Computed values

K2AgF4 in P21/c by r²SCAN → lattice vibrational entropy at 50 K 23.8 J/(mol K), lattice vibrational entropy at 100 K 74.2 J/(mol K), lattice vibrational entropy at 200 K 161.0 J/(mol K), lattice vibrational entropy at 298 K 222.6 J/(mol K), lattice vibrational entropy at 600 K 338.8 J/(mol K), lattice vibrational entropy at 1000 K 426.3 J/(mol K)
Th3VN6 in Cmc21 by r²SCAN → distance to the convex hull 8 meV/atom, atomization energy per atom 6.73 eV atom⁻¹, D(EF) 0.33 per eV per atom, unenhanced Sommerfeld coefficient γ 7.8 mJ/(mol K²), ρ 8.81 g/cm^3, formation energy with SOC -1.610 eV atom⁻¹
RbMnP2S7 in C2 by r2SCAN+rVV10 → distance to the convex hull 0.0 meV/atom, atomization energy per atom 3.67 eV atom⁻¹, D(EF) 0.10 per eV per atom, unenhanced Sommerfeld coefficient γ 2.5 mJ/(mol K²), ρ 2.70 g/cm^3
RbAg2MnBr6 in P1 by r2SCAN+U+rVV10 → distance to the convex hull 67 meV/atom, D(EF) 0.30 per eV per atom, unenhanced Sommerfeld coefficient γ 7.2 mJ/(mol K²), ρ 4.67 g/cm^3
NbAl in Cmcm by PBEsol+DMFT → linear specific heat coefficient γ 1.672 mJ/(mol K²)
Y2Ni3RuGa4 in P-4m2 by r²SCAN → distance to the convex hull 9 meV/atom, atomization energy per atom 4.57 eV atom⁻¹, D(EF) 0.49 per eV per atom, unenhanced Sommerfeld coefficient γ 11.6 mJ/(mol K²), ρ 7.43 g/cm^3
SmPt2Si2 in P4/nmm by r²SCAN (remark: 4f levels left out) → distance to the convex hull 0.0 meV/atom, D(EF) 0.45 per eV per atom, unenhanced Sommerfeld coefficient γ 5.25 mJ/(mol K²), ρ 11.33 g/cm^3, formation energy with SOC -1.165 eV atom⁻¹ [lab value: Sommerfeld coefficient 350 mJ/(mol K²) (roughly, in the antiferromagnetic phase, below 1 K, from the specific heat, on a single crystal)]
Ni5Al2Ge in I4/mmm by r²SCAN → distance to the convex hull 61 meV/atom, atomization energy per atom 4.69 eV atom⁻¹, D(EF) 0.49 per eV per atom, unenhanced Sommerfeld coefficient γ 9.20 mJ/(mol K²), ρ 7.63 g/cm^3